First-principles data

AlN₃Sc₂ (P3̄m1) by DFT-r2SCAN -> frequency of the lowest Γ-point optical mode (negative values denote imaginary frequencies) 186.3 cm⁻¹, mean linear expansion coefficient α at 300 K 7.667 ppm/K, linear thermal expansion coefficient perpendicular to the c axis at 300 K 7.588 ppm/K, linear thermal expansion coefficient parallel to the c axis at 300 K 7.824 ppm/K, Gruneisen gamma at 300 K 1.813, constant-pressure heat capacity (Cp) at 300 K 109.98 J/(mol K)
open-framework Si (Si24) by PET-OMAD-S (machine-learned potential) -> frequency of the lowest Γ-point optical mode (negative values denote imaginary frequencies) 55.31 cm⁻¹, mean linear expansion coefficient α at 300 K 1.159 ppm/K, Gruneisen gamma at 300 K 0.173, constant-pressure heat capacity (Cp) at 300 K 2.427 k_B per atom, S(298.15 K) 2.557 k_B per atom [expt.: Si (Fd-3m): Grüneisen parameter 0.44 (298 K, heat capacity taken from Debye model, expansion and bulk modulus), standard entropy 18.81 J/(mol K) (298.15 K, evaluated compilation); Si (diamond cubic, Fd-3m): linear thermal expansion coefficient 2.5 10⁻⁶/K (298 K); Si (α): heat capacity 19.7 J/(mol K)]
Pd₃Pt (Cmmm) by PET-OMAD-S (machine-learned potential) -> frequency of the lowest Γ-point optical mode (negative values denote imaginary frequencies) 104.1 cm⁻¹, mean linear expansion coefficient α at 300 K 11.97 ppm/K, Gruneisen gamma at 300 K 2.958, constant-pressure heat capacity (Cp) at 300 K 98.52 J/(mol K), S(298.15 K) 144.48 J/(mol K)
Ba₂CaO₆W (I4/m) by DFT-PBEsol -> frequency of the lowest Γ-point optical mode (negative values denote imaginary frequencies) 40.68 cm⁻¹, mean linear expansion coefficient α at 300 K 10.47 ppm/K, linear thermal expansion coefficient perpendicular to the c axis at 300 K 16.92 ppm/K, Gruneisen gamma at 300 K 1.662, constant-pressure heat capacity (Cp) at 300 K 207.7 J/(mol K), S(298.15 K) 255.8 J/(mol K)
HfZr2TiO8 (Cmmm) by DFT-r2SCAN -> frequency of the lowest Γ-point optical mode (negative values denote imaginary frequencies) 84.98 cm⁻¹, mean linear expansion coefficient α at 300 K 4.498 ppm/K, Gruneisen gamma at 300 K 1.132, constant-pressure heat capacity (Cp) at 300 K 230.5 J/(mol K), S(298.15 K) 222.0 J/(mol K)
marcasite-type RuSb₂ (Pnnm) by DFT-PBEsol -> frequency of the lowest Γ-point optical mode (negative values denote imaginary frequencies) 88.36 cm⁻¹, mean linear expansion coefficient α at 300 K 6.845 ppm/K, Gruneisen gamma at 300 K 1.433, constant-pressure heat capacity (Cp) at 300 K 71.37 J/(mol K), S(298.15 K) 99.51 J/(mol K)
ordered InAs₀.₂Sb₀.₈ (I4̄m2) by DFT-r2SCAN -> frequency of the lowest Γ-point optical mode (negative values denote imaginary frequencies) 35.68 cm⁻¹, mean linear expansion coefficient α at 300 K 5.083 ppm/K, Gruneisen gamma at 300 K 0.592, constant-pressure heat capacity (Cp) at 300 K 48.34 J/(mol K), S(298.15 K) 86.96 J/(mol K)
B20 NiSi (P213) by DFT-PBEsol -> frequency of the lowest Γ-point optical mode (negative values denote imaginary frequencies) 118.4 cm⁻¹, mean linear expansion coefficient α at 300 K 12.28 ppm/K, Gruneisen gamma at 300 K 2.205, constant-pressure heat capacity (Cp) at 300 K 46.02 J/(mol K), S(298.15 K) 52.04 J/(mol K) [expt.: NiSi (Pnma): linear thermal expansion coefficient 12 10⁻⁶/K (approximate average for polycrystalline thin film), heat capacity 10.9 cal/(mol K) (293 K), standard entropy 44.4 J/(mol K) (298 K)]
CuNiP (F4̄3m) by DFT-r2SCAN -> frequency of the lowest Γ-point optical mode (negative values denote imaginary frequencies) 190.1 cm⁻¹, mean linear expansion coefficient α at 300 K 12.96 ppm/K, Gruneisen gamma at 300 K 2.051, constant-pressure heat capacity (Cp) at 300 K 70.95 J/(mol K), S(298.15 K) 87.93 J/(mol K)
Ge (P4₂/mnm) by DFT-r2SCAN -> frequency of the lowest Γ-point optical mode (negative values denote imaginary frequencies) 52.98 cm⁻¹, mean linear expansion coefficient α at 300 K 5.876 ppm/K, Gruneisen gamma at 300 K 0.710, constant-pressure heat capacity (Cp) at 300 K 23.19 J/(mol K), S(298.15 K) 32.05 J/(mol K) [expt.: Ge (Fd-3m): Grüneisen parameter 0.76 (high-temperature value, thermal expansion), standard entropy 31 J/(mol K) (298 K); Ge (cubic, Fd-3m): heat capacity 23.4 J/(mol K) (single crystal); Ge (diamond cubic, Fd-3m): linear thermal expansion coefficient 5.75 10⁻⁶/K (298 K)]
θ-Al₂Cu (I4/mcm) by PET-OMAD-S (machine-learned potential) -> frequency of the lowest Γ-point optical mode (negative values denote imaginary frequencies) 133.1 cm⁻¹, mean linear expansion coefficient α at 300 K 18.18 ppm/K, linear thermal expansion coefficient perpendicular to the c axis at 300 K 17.23 ppm/K, linear thermal expansion coefficient parallel to the c axis at 300 K 20.09 ppm/K, Gruneisen gamma at 300 K 2.090, constant-pressure heat capacity (Cp) at 300 K 71.43 J/(mol K) [expt.: linear thermal expansion coefficient 16.1 10⁻⁶/K, heat capacity 73.56 J/(mol K) (290 to 373 K, mean over 17-100 C)]
BaBiMg₂Sb (P3m1) by PET-OMAD-S (machine-learned potential) -> frequency of the lowest Γ-point optical mode (negative values denote imaginary frequencies) 59.10 cm⁻¹, mean linear expansion coefficient α at 300 K 14.52 ppm/K, linear thermal expansion coefficient perpendicular to the c axis at 300 K 9.067 ppm/K, linear thermal expansion coefficient parallel to the c axis at 300 K 25.42 ppm/K, Gruneisen gamma at 300 K 1.255, constant-pressure heat capacity (Cp) at 300 K 122.00 J/(mol K)
Al₂As₄Ba₂Ca (C2/m) by DFT-r2SCAN -> frequency of the lowest Γ-point optical mode (negative values denote imaginary frequencies) 53.24 cm⁻¹, mean linear expansion coefficient α at 300 K 13.60 ppm/K, Gruneisen gamma at 300 K 1.274, constant-pressure heat capacity (Cp) at 300 K 214.38 J/(mol K), S(298.15 K) 323.01 J/(mol K)
AsCu₃Se₄ (P4̄3m) by DFT-PBEsol -> frequency of the lowest Γ-point optical mode (negative values denote imaginary frequencies) 63.01 cm⁻¹, mean linear expansion coefficient α at 300 K 7.762 ppm/K, Gruneisen gamma at 300 K 0.900, constant-pressure heat capacity (Cp) at 300 K 193.84 J/(mol K), S(298.15 K) 308.96 J/(mol K) [expt.: AsCu3Se4 (I-42m): standard entropy 325 J/(mol K) (298 K, EMF)]
Ag2GaInS4 (I-4) by PET-OMAD-S (machine-learned potential) -> frequency of the lowest Γ-point optical mode (negative values denote imaginary frequencies) 29.55 cm⁻¹, mean linear expansion coefficient α at 300 K 4.410 ppm/K, Gruneisen gamma at 300 K 0.495, constant-pressure heat capacity (Cp) at 300 K 184.08 J/(mol K), S(298.15 K) 289.20 J/(mol K)
AsBa (P6̄m2) by DFT-r2SCAN -> frequency of the lowest Γ-point optical mode (negative values denote imaginary frequencies) 81.08 cm⁻¹, mean linear expansion coefficient α at 300 K 12.39 ppm/K, linear thermal expansion coefficient perpendicular to the c axis at 300 K 11.15 ppm/K, linear thermal expansion coefficient parallel to the c axis at 300 K 14.86 ppm/K, Gruneisen gamma at 300 K 1.093, constant-pressure heat capacity (Cp) at 300 K 49.32 J/(mol K)
TaW (Cmmm) by PET-OMAD-S (machine-learned potential) -> frequency of the lowest Γ-point optical mode (negative values denote imaginary frequencies) 123.7 cm⁻¹, mean linear expansion coefficient α at 300 K 6.134 ppm/K, Gruneisen gamma at 300 K 1.773, constant-pressure heat capacity (Cp) at 300 K 48.42 J/(mol K), S(298.15 K) 72.96 J/(mol K)
As₂TaW (Imm2) by DFT-PBEsol -> frequency of the lowest Γ-point optical mode (negative values denote imaginary frequencies) 121.2 cm⁻¹, mean linear expansion coefficient α at 300 K 6.121 ppm/K, Gruneisen gamma at 300 K 1.588, constant-pressure heat capacity (Cp) at 300 K 94.72 J/(mol K), S(298.15 K) 126.04 J/(mol K)
ordered Hf₀.₅Ti₀.₅RuO₄ (Cmm2) by DFT-r2SCAN -> frequency of the lowest Γ-point optical mode (negative values denote imaginary frequencies) 113.9 cm⁻¹, mean linear expansion coefficient α at 300 K 4.162 ppm/K, Gruneisen gamma at 300 K 1.113, constant-pressure heat capacity (Cp) at 300 K 115.26 J/(mol K), S(298.15 K) 106.62 J/(mol K)
Al₃AsPSb (P3m1) by DFT-PBEsol -> frequency of the lowest Γ-point optical mode (negative values denote imaginary frequencies) 51.61 cm⁻¹, mean linear expansion coefficient α at 300 K 3.417 ppm/K, linear thermal expansion coefficient perpendicular to the c axis at 300 K 3.633 ppm/K, linear thermal expansion coefficient parallel to the c axis at 300 K 2.984 ppm/K, Gruneisen gamma at 300 K 0.457, constant-pressure heat capacity (Cp) at 300 K 132.00 J/(mol K)
GeHf₃O₈ (P4̄3m) by DFT-PBEsol -> frequency of the lowest Γ-point optical mode (negative values denote imaginary frequencies) 109.6 cm⁻¹, mean linear expansion coefficient α at 300 K 5.934 ppm/K, Gruneisen gamma at 300 K 1.518, constant-pressure heat capacity (Cp) at 300 K 222.5 J/(mol K), S(298.15 K) 214.8 J/(mol K)
MgS (P63mc), started as P63mc by DFT-r2SCAN -> frequency of the lowest Γ-point optical mode (negative values denote imaginary frequencies) 47.52 cm⁻¹, mean linear expansion coefficient α at 300 K 5.016 ppm/K, linear thermal expansion coefficient perpendicular to the c axis at 300 K 4.903 ppm/K, linear thermal expansion coefficient parallel to the c axis at 300 K 5.241 ppm/K, Gruneisen gamma at 300 K 0.572, constant-pressure heat capacity (Cp) at 300 K 43.70 J/(mol K) [expt.: MgS (Fm-3m): heat capacity 45.6 J/(mol K) (298 K); MgS (cubic, Fm-3m): linear thermal expansion coefficient 14.6 10⁻⁶/K]
Ni₂Si₂Y (I4/mmm) by PET-OMAD-S (machine-learned potential) -> frequency of the lowest Γ-point optical mode (negative values denote imaginary frequencies) 128.2 cm⁻¹, mean linear expansion coefficient α at 300 K 11.01 ppm/K, Gruneisen gamma at 300 K 1.795, constant-pressure heat capacity (Cp) at 300 K 113.15 J/(mol K), S(298.15 K) 134.30 J/(mol K)
AlLu₂O₆Y (R3̄) by DFT-PBEsol -> frequency of the lowest Γ-point optical mode (negative values denote imaginary frequencies) 117.7 cm⁻¹, relative permittivity εr (electronic contribution, averaged over directions) 4.221, mean linear expansion coefficient α at 300 K 4.337 ppm/K, Gruneisen gamma at 300 K 0.673, constant-pressure heat capacity (Cp) at 300 K 195.7 J/(mol K), S(298.15 K) 197.6 J/(mol K)